Simulation summary

We ran r²SCAN on HfZr2Co in Pnma and found that its calculated E_gap is 0.00 eV.
When Si5C in P3m1, #156 (at 4 GPa) is calculated with GGA-PBEsol, the lowest ω_opt(Γ) (< 0 if imaginary) is 88.82 cm-1.
When ZrHfNiSi3 in Amm2, #38 is calculated with r²SCAN+rVV10 (remark: doubtful: it includes the strain energy of another functional's geometry), the formation energy per atom is -0.52 eV atom⁻¹.
When cubic potassium hexabromotellurate in Fm-3m, #225 (-1% uniaxial strain along [001]) is calculated with GW (G0W0 from r²SCAN), the calculated E_gap is 3.44 eV. Experimentally, unstrained K2TeBr6 (P21/c) has an optical gap of 2.17 eV (optical).
We ran r²SCAN on ordered GaSb0.125As0.875 in F-43m, #216 and found that its band gap E_g neglecting spin-orbit coupling (r2SCAN) is 0.55 eV.
When TiTaFe2 in P4/mmm, #123 is calculated with r²SCAN, the absolute local spin moment on Ti including SOC is 0.68 Bohr magnetons, the absolute local spin moment on Ta including SOC is 0.38 Bohr magnetons, the absolute local spin moment on Fe including SOC is 1.44 Bohr magnetons and the total spin magnetization with SOC is 1.08 μB per formula unit.
We ran r²SCAN+rVV10 on kalicinite (potassium bicarbonate) and found that its calculated density is 2.28 g/cm^3, its decomposition energy ΔE_d (compound minus competing phases) is -42 meV/atom and its E_coh is 4.92 eV atom⁻¹. As measured, KHCO3 (P21/c) has a density of 2.17 g/cm³ (specific gravity).
When PdCu5 in Amm2, #38 is calculated with r²SCAN, the mean Bader charge on palladium atoms is -0.35 e and the mean Bader charge on copper atoms is 0.07 e.
We ran r²SCAN+U+rVV10 on CsCoScCl6 in C2, #5 and found that its energy above the convex hull is 45 meV/atom and its calculated density is 2.71 g/cm^3.
We ran r²SCAN on SnNb3S6 in P6322 and found that its R(450 nm) is 39 %, its R(550 nm) is 38 %, its R(633 nm) is 39 % and its R(650 nm) is 39 %.
When Mn2CdSi in P4/mmm, #123 is calculated with HSE (remark: doubtful), the formation energy per atom is 0.08 eV atom⁻¹.
We ran r²SCAN+rVV10 on La2CuSe in Cmcm, #63 and found that its occupation n_5d per La atom is 2.2, its occupied La 5d band center relative to the Fermi level is -2.26 eV, its occupation n_4f per La atom is 0.2, its occupied La 4f band center relative to the Fermi level is -2.09 eV, its occupation n_3d per Cu atom is 9.7 and its occupied Cu 3d band center relative to the Fermi level is -3.17 eV.
When TlGeI3 in Pnma, #62 is calculated with r²SCAN+rVV10 and r²SCAN, the electron Fröhlich parameter α_e is 2.21, the polaron binding energy for electrons is 31 meV, the effective mass of the electron polaron is 0.57 m_e, the Fröhlich α (holes) is 2.85, the polaron binding energy E_p (holes) is 41 meV and the hole effective mass including the polaron correction is 1.1 m_e.
When In6Bi in R-3, #148 is calculated with r²SCAN, the density of states at the Fermi level is 0.46 per eV per atom.
We ran r²SCAN on Sr2Al2O5 in Ima2, #46 and found that its ion-clamped dielectric constant is 3.29, its ionic part of the relative permittivity is 11.3, its RI is 1.81, its birefringence magnitude is 0.022, its reflectivity below the band gap is 0.084 and its α_e is 11.6 Å³ per formula unit.
We ran r²SCAN on Sc3RhZn2 in Cmmm, #65 (remark: metallic, and in good metals electrons carry most of the heat) and found that its bulk/shear modulus ratio is 1.96, its v_l is 5.38 km/s, its sound velocity v_T (shear mode) is 2.96 km/s, its average acoustic velocity is 3.30 km/s, its Debye characteristic temperature is 376 K and its κ_L,min is 0.92 W/m-K.
We ran r²SCAN+U on Zn2Fe(PO4)2·4H2O in P21/c and found that its saturation magnetization is 0.20 T.
When potassium niobate in Pm-3m, #221 is calculated with r²SCAN shifted to the HSE06 gap, the long-wavelength index of refraction is 2.26, the ion-clamped dielectric constant is 5.11, the index of refraction at 589 nm is 2.37, the V-number is 14, the photon energy at which the direct absorption coefficient reaches 1 μm⁻¹ is 3.54 eV and the calculated offset of the absorption onset above the band gap is 0.72 eV. Experimentally, KNbO3 (Pm-3m) has an electronic permittivity of 4.69. Experimentally, KNbO3 (Amm2) has a refractive index of 2.3.
When Ti3MoMn4 in P4/mmm is calculated with r²SCAN, the maximum spin moment within an atomic sphere is 1.80 Bohr magnetons.
When a random solid solution of Zn0.5Cd0.5S in P63mc, #186 is calculated with HSE, the bandgap calculated with spin–orbit coupling (SOC) is 2.68 eV and the calculated E_g bowing factor is 0.68 eV.
When MgNiIn5 in P4/mmm, #123 is calculated with r²SCAN, the modulus of the nickel nuclear quadrupole coupling e²Qq/h is 1.60 MHz and the max. NQR freq. (Ni) is 0.801 MHz.
We ran optPBE-vdW on Nb2WAl in P4/mmm, #123 and found that its incompressibility is 178 GPa.
We ran r²SCAN on Zn2PtO4 in Imma, #74 (at 300 K) and found that its lattice thermal conductivity κ_L in the a direction is 15 W/m-K, its phonon thermal conductivity along b is 28 W/m-K and its phonon thermal conductivity parallel to c is 17 W/m-K.
We ran r²SCAN on the (201) facet of TbCoGe in Pnma, #62 and found that its specific surface energy is 1.46 J m⁻².
When TiZn3Ga3 in R-3m is calculated with r²SCAN, the elastic stiffness constant C11 is 193 GPa, the elastic stiffness constant C12 is 61.7 GPa, the elastic stiffness constant C13 is 41.5 GPa, the elastic stiffness constant C33 is 157 GPa, the elastic stiffness constant C44 is 41.5 GPa and the elastic stiffness constant C14 is 10.5 GPa.
When Pb2YSbO6 in C2/c, #15 is calculated with r²SCAN, the vibrational free energy F_vib at T = 50 K is 53 meV/atom, the vibrational free energy F_vib at T = 100 K is 49 meV/atom, the vibrational free energy F_vib at T = 200 K is 35 meV/atom, the vibrational free energy F_vib at T = 298 K is 11 meV/atom, the vibrational free energy F_vib at T = 600 K is -98 meV/atom and the vibrational free energy F_vib at T = 1000 K is -301 meV/atom.
When TiCrMnC in P4/mmm, #123 (double counting: fixed, bands: r2scan, kelvin: 600) is calculated with r²SCAN+DMFT at 600 K with a fixed double counting, paramagnetic, the DMFT-calculated electronic gap of the paramagnet is 0.0 eV, the largest long-lived local moment of the paramagnet along a single axis from dynamical mean-field theory is 1.03 Bohr magnetons and the max. local √⟨m_z²⟩ (DMFT) is 2.24 Bohr magnetons.
We ran HSEsol on vanadium phosphide in I41md, #109 and found that its calculated E_gap is 0.00 eV.
When the (100) surface of Na2PdCl4 in P4/ncc (ending in Cl over Na) is calculated with r²SCAN, the vertical relaxation of surface chlorine (negative towards the centre of the slab) is -0.03 Å.
When Zr2Ni21B6 in Fm-3m, #225 is calculated with r²SCAN, the formation energy per atom is -0.36 eV atom⁻¹.
When RbKSnS3 in P-1, #2 is calculated with r²SCAN+rVV10, the cell volume per atom is 30.7 A^3/atom.
We ran r²SCAN on MgTa2N4 in Pnma and found that its cell volume per atom is 11.2 A^3/atom.